Calculated properties

* tetragonal ClF$_{4}$Rb (I4/mcm, tetragonal): HSE06 calculated minimum direct energy gap 5.63 eV
* clinoenstatite (MgO$_{3}$Si) (P2$_{1}$/c, monoclinic): r2SCAN calculated minimum direct energy gap 5.64 eV [experimental value: MgO3Si (enstatite, Pbca): band gap = 8.8 eV (300 K, normal-incidence specular reflectance)]
* rhombohedral InKS$_{2}$ (R$\bar{3}$m, rhombohedral): HSE06 calculated minimum direct energy gap 3.13 eV, crystal density 3.78 g/cc, E$_{compound}$ − E$_{competing}$ phases 59 meV/atom
* monoclinic F$_{8}$HfPd (C2/m, monoclinic): HSE06 calculated minimum direct energy gap 2.92 eV
* monoclinic Hg$_{2}$O (P2$_{1}$/c, monoclinic): PBEsol calculated minimum direct energy gap 0.43 eV
* chalcopyrite BCuSe$_{2}$: r2SCANh calculated minimum direct energy gap 2.31 eV, crystal density 5.72 g/cc, E$_{compound}$ − E$_{competing}$ phases 5 meV/atom
* rhombohedral Bi$_{2}$MnTe$_{4}$ (R$\bar{3}$m, rhombohedral): HSE06 calculated minimum direct energy gap 1.21 eV [experimental value: band gap = 0.17 eV (single crystal, 30 K, infrared interband onset)]
* In3AsSe2S (Cm): HSE06+D3 calculated minimum direct energy gap 1.48 eV, crystal density 5.42 g/cc, E$_{compound}$ − E$_{competing}$ phases 11 meV/atom
* orthorhombic CuSe$_{3}$TlZr (Cmcm, orthorhombic): HSE06 calculated minimum direct energy gap 1.08 eV
* ReSeS (F-43m): HSE06 calculated minimum direct energy gap 1.64 eV [experimental value: ReSeS (alloy, P-1): optical gap = 1.39 eV (exciton peak in optical absorption)]
* Cs3RbSi4 (Cc): HSE06 calculated minimum direct energy gap 2.08 eV
* Bi2ThSe5 (P-3m1): HSE06 calculated minimum direct energy gap 1.24 eV
* CrRhO3 (R3c): r2SCAN+rVV10 calculated minimum direct energy gap 1.50 eV
* tetragonal MoO$_{6}$Sr$_{2}$Ta (I4/m, tetragonal): r2SCAN calculated minimum direct energy gap 1.12 eV
* monoclinic GeNb$_{2}$Te$_{4}$ (P2$_{1}$/c, monoclinic): HSE06 calculated minimum direct energy gap 0.51 eV, calculated band-gap energy (incl. SOC) 0.18 eV
* rhombohedral O$_{3}$SrTh (R3c, rhombohedral): r2SCAN calculated minimum direct energy gap 4.31 eV
* tetragonal As$_{3}$KMg$_{4}$ (P4/mmm, tetragonal): HSE06 calculated minimum direct energy gap 1.82 eV
* rorisite (CaClF): HSE06 calculated minimum direct energy gap 7.29 eV
* BaIBr (Pnma): r2SCAN calculated minimum direct energy gap 3.98 eV [experimental value: optical gap = 5.3 eV (78 K)]
* LaP3O9 (C2/c): HSE06 calculated minimum direct energy gap 7.64 eV
* Tl2SnTe2 (Cm): HSE06 calculated minimum direct energy gap 0.78 eV
* orthorhombic ordered K$_{0.5}$Na$_{0.5}$VN$_{2}$ (Pmma, orthorhombic): r2SCAN+rVV10 calculated minimum direct energy gap 0.08 eV
* monoclinic F$_{18}$V$_{5}$ (C2/m, monoclinic): r2SCAN+U calculated minimum direct energy gap 1.29 eV
* monoclinic Hg$_{3}$S$_{2}$ (C2/c, monoclinic): HSE06+D3 calculated minimum direct energy gap 1.64 eV, calculated band-gap energy (incl. SOC) 1.11 eV, crystal density 9.35 g/cc, E$_{compound}$ − E$_{competing}$ phases 30 meV/atom
* Li2BaGeSe4 (I-42m): HSE06 calculated minimum direct energy gap 2.30 eV, crystal density 4.34 g/cc, E$_{compound}$ − E$_{competing}$ phases -22 meV/atom [experimental value: band gap = 2.4 eV (tetragonal), density = 4.431 g/cm³ (tetragonal, calculated from X-ray cell)]
* Ga2AsS2 (P-3m1): HSE06 calculated minimum direct energy gap 2.20 eV
* Tl2Ba2Si2O7 (R-3m): HSE06 calculated minimum direct energy gap 3.59 eV
* rhombohedral ordered Ba$_{0.5}$Ca$_{0.5}$ZrO$_{3}$ (R3, rhombohedral): HSE06 calculated minimum direct energy gap 5.52 eV
* rhombohedral B$_{4}$CCl$_{6}$O (R3m, rhombohedral): HSE06+D3 calculated minimum direct energy gap 5.44 eV, crystal density 1.81 g/cc, E$_{compound}$ − E$_{competing}$ phases 344 meV/atom
* B1 BaSe: HSEsol calculated minimum direct energy gap 2.90 eV, crystal density 5.08 g/cc, E$_{compound}$ − E$_{competing}$ phases -323 meV/atom [experimental value: smallest direct gap = 3.66 eV (NaCl structure, 2 K, at X), density = 5.02 g/cm³ (cubic, 298 K)]
* scheelite-type AsO$_{4}$Y (I4$_{1}$/a, tetragonal): HSE06 calculated minimum direct energy gap 6.14 eV
* RbReN3Cl5 (I4/mmm): r2SCAN+rVV10 calculated minimum direct energy gap 0.80 eV